Simulation summary

| Crystal | Symmetry | System | Functional | V/N [Å³ per atom] | measured |
|---|---|---|---|---|---|
| La3SbTe2 | Immm | - | HSE | 34.1 | - |
| Hf0.25Mn0.75B2 | P6/mmm, no. 191 | disordered solid solution | r²SCAN | 8.6 | - |
| Sn3Hf2S2Se8 | P3m1, no. 156 | - | HSE06+D3 | 25.6 | - |
| V3Mg2O8 | P63mc, no. 186 | - | r²SCAN+U | 10.5 | - |
| CoNa3O2 | P42/mnm, no. 136 | - | r²SCAN | 16.7 | - |
| Ca6SeS5 | P-62m, no. 189 | - | LDA | 22.4 | - |
| TiMoRu6 | P4/mmm | - | GGA-PBEsol | 13.8 | - |
| ordered LaIn0.5Ga0.5O3 | P21/c, no. 14 | - | SevenNet-l3i5 (machine-learned potential) | 13.4 | - |
| PbLaO2Cl | I4mm, no. 107 | - | SevenNet-l3i5 (machine-learned potential) | 22.4 | - |
| TaSiCSn | R3m, no. 160 | - | HSE | 17.2 | - |
| Ni12Ca2As7 | P-6, no. 174 | - | r²SCAN | 13.6 | - |
| NaB4P5 | P-4m2 | - | r²SCAN | 13.6 | - |
| Cu3Ni4 | I4/mmm, no. 139 | biaxial ε∥ = +1.5%, (001) plane | MACE-MPA-0 (machine-learned potential) | 11.5 | - |
| HfSe2 (hafnium diselenide) | P-3m1, no. 164 | - | HSE06+D3 | 23.7 | - |
| Al3CuNb2 | R-3m, no. 166 | - | r²SCAN | 15.1 | - |
| La (lanthanum) | I4/mmm, no. 139 | - | WC | 34.6 | La (Fm-3m): volume = 37.03 Å³/atom (diffraction) |